Computed values

- Co6Ga5Al (space group Cmmm): r²SCAN ΔE_hull 0.0 meV atom⁻¹, atomisation energy per atom 4.09 eV/atom, density of states at the Fermi energy 0.31 per eV per atom, unrenormalised electronic heat capacity coefficient 8.8 mJ/(mol K²), mass density 8.71 g cm⁻³
- wurtzite ILi: r2SCAN+rVV10 vibrational contribution to the entropy at 50 K 19.6 J/(mol K), vibrational contribution to the entropy at 100 K 37.2 J/(mol K), vibrational contribution to the entropy at 200 K 62.8 J/(mol K), vibrational contribution to the entropy at 298 K 80.6 J/(mol K), vibrational contribution to the entropy at 600 K 114.0 J/(mol K), vibrational contribution to the entropy at 1000 K 139.2 J/(mol K); vs measured: ILi (Fm-3m): standard entropy 85.7 J/(mol K) (298 K)
- Zr3Bi (space group P21/m): r²SCAN ΔE_hull 55 meV atom⁻¹, atomisation energy per atom 5.11 eV/atom, density of states at the Fermi energy 0.83 per eV per atom, unrenormalised electronic heat capacity coefficient 7.84 mJ/(mol K²), mass density 8.31 g cm⁻³, energy of formation including the spin-orbit interaction -0.247 eV/atom
- rhombohedral Hf₂Mg₂Pt₃ (space group R-3m): r²SCAN ΔE_hull 54 meV atom⁻¹, atomisation energy per atom 5.70 eV/atom, density of states at the Fermi energy 0.32 per eV per atom, unrenormalised electronic heat capacity coefficient 5.32 mJ/(mol K²), mass density 12.42 g cm⁻³, energy of formation including the spin-orbit interaction -0.952 eV/atom
- CaCo2P2, (100) film, about 8 Å thick (on the ordered crystal's own axes), with Mg for the outermost Ca: PBEsol+DMFT electronic specific-heat coefficient γ 12.465 mJ/(mol K²)
- orthorhombic CeGe₂Li (space group Pnma): r²SCAN ΔE_hull 0.0 meV atom⁻¹, atomisation energy per atom 4.06 eV/atom, density of states at the Fermi energy 0.27 per eV per atom, unrenormalised electronic heat capacity coefficient 2.52 mJ/(mol K²), mass density 5.78 g cm⁻³
- orthorhombic B₂Ga₂O₇Sr (space group Cmcm): harmonic phonons in HSE06 (as a correction to r2SCAN's) S_vib (298 K, HSE06) 210 J/(mol K), C_V (298 K, harmonic, HSE06) 196 J/(mol K), high-to-low edge ratio of the lowest-lying vibrational band gap with the HSE06 hybrid functional (1 for a gapless spectrum) 1.02, HSE06 highest zone-center phonon frequency without the non-analytical correction 1419 cm-1, largest imaginary phonon frequency (HSE06, given as negative, 0 if none) 0 cm-1, lowest HSE06 optical phonon frequency at Γ (negative if imaginary) 57 cm-1
- cubic CuMnPtZn (space group F-43m): r²SCAN ΔE_hull 45 meV atom⁻¹, atomisation energy per atom 3.97 eV/atom, density of states at the Fermi energy 0.32 per eV per atom, unrenormalised electronic heat capacity coefficient 3.04 mJ/(mol K²), mass density 11.37 g cm⁻³, energy of formation including the spin-orbit interaction -0.384 eV/atom
- rhombohedral CuIn₂Pd₄Y (space group R-3m): r²SCAN ΔE_hull 53 meV atom⁻¹, atomisation energy per atom 4.26 eV/atom, density of states at the Fermi energy 0.39 per eV per atom, unrenormalised electronic heat capacity coefficient 7.44 mJ/(mol K²), mass density 9.64 g cm⁻³
- trigonal Cd₂EuSn₂Yb (space group P3m1): r²SCAN ΔE_hull 2 meV atom⁻¹, atomisation energy per atom 2.75 eV/atom, density of states at the Fermi energy 0.24 per eV per atom, unrenormalised electronic heat capacity coefficient 3.36 mJ/(mol K²), mass density 8.16 g cm⁻³, energy of formation including the spin-orbit interaction -0.606 eV/atom
- cubic Co₂InZr (space group Fm-3m): r²SCAN ΔE_hull 0.0 meV atom⁻¹, atomisation energy per atom 4.69 eV/atom, density of states at the Fermi energy 0.28 per eV per atom, unrenormalised electronic heat capacity coefficient 2.60 mJ/(mol K²), mass density 8.61 g cm⁻³
- cubic Hf₂MnRu (space group Fm-3m): r²SCAN ΔE_hull 104 meV atom⁻¹, atomisation energy per atom 5.96 eV/atom, density of states at the Fermi energy 0.54 per eV per atom, unrenormalised electronic heat capacity coefficient 5.04 mJ/(mol K²), mass density 12.73 g cm⁻³, energy of formation including the spin-orbit interaction -0.412 eV/atom
- tetragonal CoIr₂Zn (space group I-4m2), (100) facet, 3.7 Å thick film: PBEsol+DMFT electronic specific-heat coefficient γ 23.228 mJ/(mol K²)
- rhombohedral NaNp₃Rb₄S₈ (space group R-3m): r2SCAN+rVV10 ΔE_hull 14 meV atom⁻¹, atomisation energy per atom 4.51 eV/atom, density of states at the Fermi energy 0.25 per eV per atom, unrenormalised electronic heat capacity coefficient 9.6 mJ/(mol K²), mass density 4.97 g cm⁻³, energy of formation including the spin-orbit interaction -1.761 eV/atom
- tetragonal Ru₂SiTi (space group P4/mmm): r²SCAN ΔE_hull 79 meV atom⁻¹, atomisation energy per atom 6.38 eV/atom, density of states at the Fermi energy 0.04 per eV per atom, unrenormalised electronic heat capacity coefficient 0.40 mJ/(mol K²), mass density 8.72 g cm⁻³
- tetragonal AuCdNi₂ (space group P4/mmm), [100] axis strained uniaxially by -1%: PBEsol+DMFT electronic specific-heat coefficient γ 15.940 mJ/(mol K²)
- orthorhombic BeCrCsSe₃ (space group Cmcm): r2SCAN+rVV10 vibrational contribution to the entropy at 50 K 28.2 J/(mol K), vibrational contribution to the entropy at 100 K 76.2 J/(mol K), vibrational contribution to the entropy at 200 K 151.8 J/(mol K), vibrational contribution to the entropy at 298 K 204.0 J/(mol K), vibrational contribution to the entropy at 600 K 303.6 J/(mol K), vibrational contribution to the entropy at 1000 K 378.6 J/(mol K)
- rhombohedral Bi₆FO₈ (space group R-3): r²SCAN ΔE_hull 112 meV atom⁻¹, atomisation energy per atom 3.76 eV/atom, density of states at the Fermi energy 0.24 per eV per atom, unrenormalised electronic heat capacity coefficient 8.5 mJ/(mol K²), mass density 9.10 g cm⁻³, energy of formation including the spin-orbit interaction -1.121 eV/atom
- triclinic F₂Ge₂O₃ (space group P-1): r²SCAN vibrational contribution to the entropy at 50 K 3.5 J/(mol K), vibrational contribution to the entropy at 100 K 18.9 J/(mol K), vibrational contribution to the entropy at 200 K 65.8 J/(mol K), vibrational contribution to the entropy at 298 K 110.6 J/(mol K), vibrational contribution to the entropy at 600 K 212.1 J/(mol K), vibrational contribution to the entropy at 1000 K 296.1 J/(mol K)
- NaLiNb2Se4 (space group P-3m1): r²SCAN vibrational contribution to the entropy at 50 K 16.0 J/(mol K), vibrational contribution to the entropy at 100 K 67.2 J/(mol K), vibrational contribution to the entropy at 200 K 165.6 J/(mol K), vibrational contribution to the entropy at 298 K 236.8 J/(mol K), vibrational contribution to the entropy at 600 K 370.4 J/(mol K), vibrational contribution to the entropy at 1000 K 471.2 J/(mol K)
- tetragonal Au₂InPd (space group P4/mmm): GGA-PBEsol wavenumber of the lowest-lying optical phonon at the Brillouin zone centre (negative if imaginary) 77.02 cm-1, average linear CTE at 300 K 15.85 ppm/°C, mean Gruneisen parameter ⟨γ⟩ (300 K) 3.081, C_p at 300 K 103.16 J/(mol K), entropy S at T = 298.15 K 183.84 J/(mol K)
- tetragonal AsIn₂Pt₈ (space group P4/mmm): r2SCAN, harmonic, at constant volume harmonic phonon specific heat C_ph at 298 K using the r2SCAN functional 266 J/(mol K)
- orthorhombic CoMgNi (space group Amm2): r2SCAN, quasi-harmonic to first order, at constant pressure, with the electrons' part, if any C_P (r²SCAN, T = 300 K) 71.4 J/(mol K)
- trigonal Ni₂Pt₇ (space group P-31m), +0.8% isotropic strain within the (11-20) plane: PBEsol+DMFT electronic specific-heat coefficient γ 62.325 mJ/(mol K²)
- amorphous 49.6In₂O₃-45SnO₂-5.4Ga₂O₃ (mol%): r2SCAN+rVV10 (remark: a learned potential made the glass) S_vib(300 K) 2.59 k_B per atom, vibrational zero-point energy 63.3 meV atom⁻¹
- rhombohedral AsGe (space group R3m): r2SCAN+rVV10 vibrational contribution to the entropy at 50 K 9.6 J/(mol K), vibrational contribution to the entropy at 100 K 24.8 J/(mol K), vibrational contribution to the entropy at 200 K 50.2 J/(mol K), vibrational contribution to the entropy at 298 K 68.0 J/(mol K), vibrational contribution to the entropy at 600 K 101.6 J/(mol K), vibrational contribution to the entropy at 1000 K 126.8 J/(mol K)
- orthorhombic CaNb₂O₆ (space group Pbcn): r²SCAN vibrational contribution to the entropy at 50 K 8.1 J/(mol K), vibrational contribution to the entropy at 100 K 37.8 J/(mol K), vibrational contribution to the entropy at 200 K 108.0 J/(mol K), vibrational contribution to the entropy at 298 K 169.2 J/(mol K), vibrational contribution to the entropy at 600 K 302.4 J/(mol K), vibrational contribution to the entropy at 1000 K 411.3 J/(mol K); vs measured: standard entropy 167.3 J/(mol K) (298.15 K, relaxation calorimetry)
- hexagonal MoSSe (space group P-6m2): r2SCAN+rVV10 vibrational contribution to the entropy at 50 K 4.8 J/(mol K), vibrational contribution to the entropy at 100 K 18.6 J/(mol K), vibrational contribution to the entropy at 200 K 49.5 J/(mol K), vibrational contribution to the entropy at 298 K 74.1 J/(mol K), vibrational contribution to the entropy at 600 K 122.7 J/(mol K), vibrational contribution to the entropy at 1000 K 160.2 J/(mol K)
- Hf2NbSe2Te4 (space group P3m1), +3% biaxial strain in the (0001) plane: PBEsol+DMFT electronic specific-heat coefficient γ 11.934 mJ/(mol K²)
- rhombohedral Co₄Ga₂NiRu (space group R-3m): PBEsol+DMFT electronic specific-heat coefficient γ 120.56 mJ/(mol K²)
- monoclinic Ca₃Ge₄Pd₂ (space group C2/m): r²SCAN ΔE_hull 48 meV atom⁻¹, atomisation energy per atom 4.06 eV/atom, density of states at the Fermi energy 0.42 per eV per atom, unrenormalised electronic heat capacity coefficient 8.91 mJ/(mol K²), mass density 5.47 g cm⁻³
- CSnTi₂ MAX phase: r²SCAN ΔE_hull 0.0 meV atom⁻¹, atomisation energy per atom 5.86 eV/atom, density of states at the Fermi energy 0.43 per eV per atom, unrenormalised electronic heat capacity coefficient 4.08 mJ/(mol K²), mass density 6.32 g cm⁻³, energy of formation including the spin-orbit interaction -0.801 eV/atom; vs measured: density 6.36 g/cm³